First-principles data

Task: estimate the DFT-HSE06 result for fluorine replacing oxygen neighboring strontium replacing hafnium (FO–SrHf) in HfZrO4 in Pc, No. 7 (an ordered alloy) (remark: the host may rearrange around F_O–Sr_Hf(+1)).
Answer: (1+/1−) thermodynamic transition level above the valence band edge 1.06 eV and (1+/1−) thermodynamic transition level below the conduction band edge 4.53 eV

Task: estimate the DFT-r2SCAN result for Sr2Pt4Ga3Sn in P-4m2, No. 115 (remark: metallic, and in good metals electrons carry most of the heat).
Answer: ratio of bulk to shear moduli (K/G) 5.74, longitudinal wave speed cL 3.52 km/s, transverse wave speed cT 1.32 km/s, mean sound speed 1.50 km/s, Debye characteristic temperature 163 K and minimum lattice thermal conductivity 0.46 W/(m K)

Task: estimate the N12 result for C6H6Br2N2O in P-1 (on the lattice of C6H6I2N2O) (remark: doubtful).
Answer: CBM effective mass 3.39 m₀

Q: What does DFT-r2SCAN give for Co2Zn in I4/mmm, No. 139?
A: The real part of the dielectric constant at a wavelength of 633 nm is -4.7 and the optical dielectric constant (imaginary part, 633 nm) is 16.

Task: estimate the r2SCAN shifted to the HSE06 gap result for AgMgRuF6 in P-31c, No. 163.
Answer: computed absorption onset energy minus bandgap 0.10 eV, photon energy hν at the 10 per micron onset of direct absorption 4.53 eV, α_dir(589 nm) 0.00 per μm and ideal solar cell efficiency η (thickness L = 0.5 μm, direct absorption) 3.3 %

Task: estimate the DFT-r2SCAN result for NbV2Al in P4/mmm.
Answer: Nb 4d projected DOS at the Fermi level (states/eV per Nb atom) 0.36, V 3d projected DOS at the Fermi level (states/eV per V atom) 0.21 and Al 3p projected DOS at the Fermi level (states/eV per Al atom) 0.020

Q: What does DFT-r2SCAN give for YZr2Ga6 in P6/mmm, No. 191?
A: The ⟨V_Bader⟩(Y) is 15.6 Å3, the ⟨V_Bader⟩(Zr) is 16.5 Å3 and the ⟨V_Bader⟩(Ga) is 19.8 Å3.

Q: What does DFT-r2SCAN give for Sc2Ni in Pnma, No. 62?
A: The ⟨V_Bader⟩(Sc) is 13.0 Å3 and the ⟨V_Bader⟩(Ni) is 30.0 Å3.

Task: estimate the DFT-r2SCAN result for TiNb3Ga2 in Cmmm, No. 65.
Answer: principal EFG component Vzz at the Ti site 2.73 ×10²¹ V/m², electric field gradient asymmetry η at the titanium nucleus 0.17, size of the Ti NMR quadrupolar coupling CQ 16.3 MHz, highest Ti NQR frequency 3.48 MHz, principal EFG component Vzz at the Ga site -4.42 ×10²¹ V/m² and electric field gradient asymmetry η at the gallium nucleus 0.73

Q: What does DFT-r2SCAN give for AgScSeS in R3m, No. 160?
A: The stiffness coefficient c11 is 102 GPa, the stiffness coefficient c12 is 41.2 GPa, the stiffness coefficient c13 is 51.9 GPa, the stiffness coefficient c33 is 134 GPa, the stiffness coefficient c44 is 11.3 GPa and the stiffness coefficient c14 is -4.8 GPa.

Q: What does DFT-r2SCAN give for SrMn2As2 in I4/mmm, No. 139 (at 300 K)?
A: The frequency at 50% cumulative lattice thermal conductivity is 58 1/cm and the frequency at 90% cumulative lattice thermal conductivity is 186 1/cm.

Task: estimate the DFT-r2SCAN result for AgTeO4 in P2_1/c, No. 14.
Answer: conduction-band effective mass at 12° from [10−1] 0.66 m₀, conduction-band effective mass at 9° from [101] 1.1 m₀ and conduction-band effective mass along b 1.6 m₀

Task: estimate the r2SCAN+rVV10 result for BaAuAs in P6_3/mmc, No. 194.
Answer: average phonon frequency ⟨ω⟩ 99 1/cm, ΘD from the first moment of the phonon DOS 189 K, width of the widest forbidden frequency range between phonon bands 0 1/cm, energy of zero-point lattice vibrations 18.3 meV/atom and cV(298 K) 0.179 J/g·K

Task: estimate the DFT-r2SCAN result for Zr3N2 in R-3m, No. 166.
Answer: shear modulus G 105 GPa, modulus of elasticity in tension 267 GPa, Poisson's ratio ν 0.27, density 6.88 g/cm^3, incompressibility K 196 GPa and universal anisotropy index A^U 0.98

Q: What does r2SCAN+rVV10 give for KHgAlBr4 in Imma?
A: The size of the Al NMR quadrupolar coupling CQ is 3.70 MHz and the highest Al NQR frequency is 1.07 MHz.

Q: What does DFT-r2SCAN give for Ca2Pd7P4 in Pmn2_1, No. 31?
A: The atomic volume is 16.6 Å3/atom.

Q: What does DFT-r2SCAN give for MgAl2O4 in Imma, No. 74?
A: The density is 3.60 g/cm^3, the energy above the lowest-energy combination of other phases is 54 meV/atom and the E_coh is 6.09 eV per atom.
In experiments on MgAl2O4 (Fd-3m), the cohesive energy is 6.101 eV per atom. In experiments on MgAl2O4 (spinel, Fd-3m), the density is 3.55 g/cm³ (specific gravity of mineral).

Q: What does r2SCAN+rVV10 give for tetragonal TiAl3(001) with an orthorhombic TiSi(110) overlayer?
A: The work per unit area to separate the interface into two free surfaces is 2.91 J/m2, the d_min (film–substrate) is 2.37 Å and the contact potential difference Φ(TiSi) − Φ(TiAl3) is 0.05 eV.

Task: estimate the r2SCAN with HSE06 band edges result for lanthanum replacing gallium (LaGa) in ZnInGaO4 in R3m, No. 160 (in the growth that favours it most).
Answer: E_form (EF at midgap) 2.30 eV

Q: What does DFT-r2SCAN give for Ni2Pt6Au in C2/m, No. 12?
A: The D(EF) with spin-orbit interaction is 0.67 per eV per atom.

Q: What does DFT-r2SCAN give for Mg8In2Ga in Immm?
A: The computed E_gap is 0.00 eV.

Q: What does DFT-HSE06 give for GaAl2BN4 in I-4, No. 82 (at 9 GPa)?
A: The computed E_gap is 4.39 eV.

Task: estimate the DFT-HSE06 result for Na2CuNiF6 in P2_1/c, No. 14.
Answer: size of the largest magnetic moment inside any nickel atomic sphere 1.74 μB and size of the largest magnetic moment inside any copper atomic sphere 0.82 μB

Task: estimate the r2SCAN+rVV10 with HSE06 band edges result for GaS on SnSe (remark: this method failed a lab check: barrier for holes).
Answer: ΔEv (SnSe relative to GaS) 2.122 eV

Task: estimate the DFT-r2SCAN result for CaYZn10 in Pmmm, No. 47.
Answer: ΔEf -0.31 eV per atom

Q: What does DFT-r2SCAN give for RaAu2SnS4 in Pban, No. 50?
A: The atomic volume is 28.6 Å3/atom.

Q: What does r2SCAN+rVV10 give for RbBSe3 in P2_1/c, No. 14?
A: The ⟨V_Bader⟩(Rb) is 28.9 Å3, the ⟨V_Bader⟩(B) is 6.4 Å3 and the ⟨V_Bader⟩(Se) is 32.3 Å3.

Q: What does DFT-r2SCAN give for NaNbO2 in P6_3/mmc, No. 194?
A: The atomic volume is 10.9 Å3/atom.
Measurements on it find a volume of 11.01 Å³/atom (diffraction).

Task: estimate the r2SCAN with spin–orbit coupling result for holes in Er2O2(CN2) in P-3m1, No. 164.
Answer: Seebeck coefficient α for a doping density of 1e+18/cm³ at 300 K 722 μV K⁻¹, Seebeck coefficient α for a doping density of 1e+19/cm³ at 300 K 524 μV K⁻¹, Seebeck coefficient α for a doping density of 1e+20/cm³ at 300 K 326 μV K⁻¹ and Seebeck coefficient α for a doping density of 1e+21/cm³ at 300 K 136 μV K⁻¹

Q: What does DFT-r2SCAN give for CaAgSF in P4/nmm?
A: The CBM effective mass is 0.41 m₀.

Q: What does r2SCAN+rVV10 give for the (100) surface of Sc3Co4Pd2In2Sn in Immm?
A: The vacuum work function is 4.11 eV.

Q: What does r2SCAN+rVV10 give for a-SiSrTiAlOx (Si:Sr:Ti:Al = 35:24:22:19) (remark: a learned potential made the glass)?
A: The density is 3.31 g/cm^3.